Calculated properties

PBEsol+D3 gives hexagonal aluminium antimonide [P63/mmc] a cell volume per atom of 22.6 Å³/atom. In the lab, AlSb (F-43m) shows a volume of 28.86 Å³/atom (diffraction). r2SCAN meta-GGA gives cubic Y4SbTe3 [Pm-3m] a cell volume per atom of 29.4 Å³/atom. r2SCAN meta-GGA gives Ca5Pd2Bi [I4/mcm] a cell volume per atom of 28.6 Å³/atom. r2SCAN meta-GGA gives monoclinic Ac3Si2O7Cl3 [P21] a cell volume per atom of 17.5 Å³/atom. vdW-DF3-opt1 gives LaAgPdAu [Pmmm] a cell volume per atom of 20.7 Å³/atom. r²SCAN+rVV10 gives USn2S4 [Pbam] a cell volume per atom of 28.7 Å³/atom. SCAN+rVV10 predicts that trigonal TeAs2 [P-3m1] (pressure: 1.5 GPa) has a cell volume per atom of 23.3 Å³/atom. SG4 gives TaVPd [P4mm] (at 3 GPa) a cell volume per atom of 14.9 Å³/atom. HISS+SOC predicts that Sc3Co6AlIn2 [C2/m] has a cell volume per atom of 13.8 Å³/atom. LAK predicts that hexagonal ScVB4 [P6/mmm] has a cell volume per atom of 8.9 Å³/atom. r²SCAN+rVV10 predicts that rock-salt magnesium telluride has a cell volume per atom of 26.0 Å³/atom. In the lab, MgTe (P63mc) shows a volume of 32.42 Å³/atom (diffraction). r2SCAN meta-GGA gives orthorhombic perovskite barium lead oxide a cell volume per atom of 15.8 Å³/atom. Experiment gives it a volume of 15.44 Å³/atom (diffraction). r2SCAN meta-GGA predicts that cubic BaPt3O4 [Pm-3n] has a cell volume per atom of 13.4 Å³/atom. GFN1-xTB (tight binding) predicts that 4H-carborundum (starting from P63mc structure 2) has a cell volume per atom of 11.3 Å³/atom. Experiment gives SiC (R3m) a volume of 10.33 Å³/atom (diffraction). r2SCAN meta-GGA gives rhombohedral NiTeSe2 [R-3m] a cell volume per atom of 22.6 Å³/atom. r2SCAN meta-GGA gives cubic Cr2Co [Fd-3m] a cell volume per atom of 11.2 Å³/atom. DFT (PBEsol) gives trigonal Pt3Pb3Se5Te [P3m1] a cell volume per atom of 23.3 Å³/atom. r²SCAN+U predicts that CuCdF4 [I4/mcm] has a cell volume per atom of 12.2 Å³/atom. In the lab, it shows a volume of 12.21 Å³/atom (293 K, diffraction). r²SCAN+rVV10 predicts that Cs8P2S [Immm] has a cell volume per atom of 40.6 Å³/atom. HISS predicts that cubic Rh3Ir [Pm-3m] has a cell volume per atom of 13.5 Å³/atom. r2SCAN meta-GGA predicts that cubic NaHgF3 [P213] has a cell volume per atom of 15.2 Å³/atom. r2SCAN meta-GGA predicts that monoclinic V2Ni3Pt4 [C2/m] has a cell volume per atom of 13.1 Å³/atom. HSE06 hybrid DFT gives orthorhombic Sn2Sb2Se5 [Pnma] a cell volume per atom of 28.6 Å³/atom. GFN1-xTB (tight binding) gives Sn2SiGe2 [R3m] (-2.4% biaxial strain in the (0001) plane) a cell volume per atom of 26.6 Å³/atom.